Crystal  Space group  Case  Theory  Volume [Å3/atom]  lab value
Rb2LiAsF6  Fm-3m  -3.6% uniaxial strain along [001]  r2SCAN  14  -
Ir₄Ni  I4/m  -  PBEsol  13  -
NaTlS₂  P6̄m2  -  HSE06  28  -
Sb₄SSe₃Te₂  R3m  -  rev-vdW-DF2  28  -
MgMn₂O₄  Imma  -  r2SCAN+U  11  MgMn2O4 (I41/amd): volume = 10.88 Å³/atom (diffraction)
MgY₃N  Pm3̄m  -  HSE06  23  -
Ti₄RuGe  P2₁/m  -  r2SCAN  16  -
chalcopyrite CuAlSe₂  -  -  r2SCAN  22  volume = 21.54 Å³/atom (diffraction)
ZrTaPtGe₂  Cm  -  HSE06  17  -
GeSi4C4Sn  I-4  -  PET-OMat-S+D3(BJ) (machine-learned potential)  13  -
LaMg₃  P6₃/mmc  -  r2SCAN  28  LaMg3 (Fm-3m): volume = 26.29 Å³/atom (diffraction)
SrSc₂O₄  Fd3̄m  -  r2SCAN  14  -